Simulation summary

Compound & Space group & System & Functional & Remark & Result & experiment \\
\hline
TlTa$_{3}$O$_{12}$Se$_{2}$ & #164 & - & DFT-r2SCAN & has imaginary modes; without LO-TO splitting & highest-frequency Γ mode without LO–TO splitting 1039 cm^-1 & - \\
Ni$_{2}$MnTa & #123 & - & DFT-HSE06 & - & calculated E$_{g}$ 0.00 eV & - \\
Ti3SiO & Cmcm & - & DFT-r2SCAN & - & mean on-site interatomic force constant (IFC) for Ti 200 N/m; mean on-site interatomic force constant (IFC) for Si 206 N/m; mean on-site interatomic force constant (IFC) for O 185 N/m & - \\
monoclinic tungstic oxide & #14 & - & DFT-r2SCAN & doubtful: the cell's symmetry or starting geometry may have kept it from a lower structure & lowest optical-branch frequency at the BZ center (negative for an imaginary mode) -29.87 cm^-1 & - \\
Zn$_{2}$PdY & #63 & - & DFT-r2SCAN & - & ε″ (interband, 3 eV) 10; ε″ (interband, 5 eV) 5.3 & - \\
ZnRu$_{4}$Ti$_{3}$(01$\bar{1}$2) surface & #166 & top layer half a layer of Ti, then 2 Ru & DFT-r2SCAN & - & surface energy 2.78 J m-2 & - \\
Ag2HgSiS4 & I-42m & holes & r2SCAN + SOC & The undoped crystal's own electrons and holes change the coefficient by 10 μV/K or more up to 10¹⁹ per cm³ at 900 K, and the second set's often at heavier doping and lower temperature too. Those values hang on the gap, and on giving electrons and holes the same relaxation time. r2SCAN usually makes a gap too narrow. HSE06 gives these bands a gap of 1.53 eV & thermoelectric power at 300 K and a carrier density of 1e+18 cm⁻³ 594 μV/K; thermoelectric power at 300 K and a carrier density of 1e+19 cm⁻³ 395 μV/K; thermoelectric power at 300 K and a carrier density of 1e+20 cm⁻³ 197 μV/K; thermoelectric power at 300 K and a carrier density of 1e+21 cm⁻³ 60 μV/K & - \\
Sr2PN3 & Cmcm & - & DFT-r2SCAN & - & stiffness coefficient c$_{44}$ 90.8 GPa; stiffness coefficient c$_{55}$ 60.1 GPa; stiffness coefficient c$_{66}$ 33.5 GPa & - \\
InRh$_{2}$La$_{2}$(1 1 0) surface & #127 & top layer La, then 2 In and, on the other side, top layer Rh, then La$_{2}$Rh$_{2}$ & DFT-r2SCAN & - & mean specific surface energy 1.04 J m-2; mean tensile surface stress τ (in-plane average) 0.6 N/m & - \\
ZnTa2O6 & P42/mnm & Co on Zn's site & r2SCAN with HSE06 band edges & further charges may be stable & zero-phonon line for electron capture in charge state +1 2.91 eV; structural relaxation energy after a defect of charge +1 captures an electron 0.67 eV; average vibrational quantum for electron capture by a centre of charge +1 74 meV; lower-bound Huang-Rhys factor for capture of an electron by the defect with charge +1 9.1; classical barrier for nonradiative electron capture in the +1 charge state 1.86 eV; emission peak energy for radiative electron capture in charge state +1 2.24 eV & - \\
Zn$_{2}$CuCa$_{2}$P$_{3}$ & #194 & - & DFT-r2SCAN & - & ⟨ħω_LO⟩ 38 meV & - \\
ordered GaTe$_{0.125}$Se$_{0.875}$ & #156 & ε_[11$\bar{2}$0] = +1.5%, uniaxial & r2SCAN+D3(BJ) & - & unit cell dimension a 3.801 angstrom; c-axis length 32.30 angstrom; ρ 5.040 g cm⁻³; average nearest-neighbor distance ⟨d$_{NN}$⟩ 2.456 angstrom; min. Te–1NN distance 2.591 angstrom; distance from Te to its farthest first-shell neighbor 2.596 angstrom & - \\
Aurivillius-phase strontium bismuth niobium oxide & #36 & substitutional Cr impurity at the Nb site (CrNb) & r2SCAN with HSE06 band edges & - & transition level ε(+/0) measured from the VBM 1.61 eV; transition level ε(+/0) measured down from the CBM 2.02 eV; transition level ε(2-/3-) measured from the VBM 3.48 eV; transition level ε(2-/3-) measured down from the CBM 0.15 eV & - \\
HZn$_{2}$BO$_{4}$ & #4 & neutral missing O atom (VO) (site 4 of 4), supercell of 32 atoms & SOGGA & - & calculated largest energy gap near the Fermi level 3.052 eV; calculated highest occupied to lowest unoccupied eigenvalue gap 3.052 eV & undoped HZn2BO4 (P21): band gap 5.33 eV (powder, 295 K, diffuse reflectance) \\
Cd$_{3}$Na$_{2}$O$_{4}$ & #12 & - & DFT-r2SCAN & - & effective mass of electrons 0.26 mₑ & - \\
ZrSrTeO$_{6}$ & #149 & - & G0W0+BSE & - & binding energy E$_{bind}$ of the lowest momentum-direct exciton 0.935 eV; 589 nm refractive index with excitonic contributions included 1.897 & - \\